Simulation summary

Ba₃P₂O₂S₆ (space group P3̄m1, No. 164) was studied in r2SCAN+rVV10, where its ∂Eg/∂p equals -47.4 meV/GPa, its computed derivative of the band gap with respect to ln V equals 1.72 eV, its computed direct-gap volume deformation potential aV equals 1.72 eV and its B equals 36.4 GPa.

Within DFT-r2SCAN, gallium(III) arsenate (GaAsO₄) (space group C222₁, No. 20) is found to have a ∂Eg/∂p of -0.1 meV/GPa, a computed derivative of the band gap with respect to ln V of 0.00 eV, a computed direct-gap volume deformation potential aV of 0.00 eV and a B of 18.2 GPa.

In the lab, Sb2Se3 (Pnma) shows a pressure slope of the gap of -140 meV/GPa and a bulk modulus of 30 GPa (powder, pressure-volume equation of state). Within r2SCAN+rVV10, antimonselite (diantimony triselenide) is found to have a ∂Eg/∂p of -198 meV/GPa, a computed derivative of the band gap with respect to ln V of 2.95 eV, a computed direct-gap volume deformation potential aV of 2.08 eV and a B of 14.9 GPa.

C₇H₃Cl₂NO₄ (space group P1̄, No. 2) was studied in r2SCAN+rVV10, where its ∂Eg/∂p equals -132 meV/GPa, its computed derivative of the band gap with respect to ln V equals 1.73 eV, its computed direct-gap volume deformation potential aV equals 1.81 eV and its B equals 13.1 GPa.

Within r2SCAN+U, ZnMn₃Nb₂O₉ (space group P3c1, No. 158) is found to have a ∂Eg/∂p of -22.0 meV/GPa, a computed derivative of the band gap with respect to ln V of 3.31 eV, a computed direct-gap volume deformation potential aV of 3.31 eV, a logarithmic derivative of the magnetic moment with respect to volume of 0.11 and a B of 151 GPa.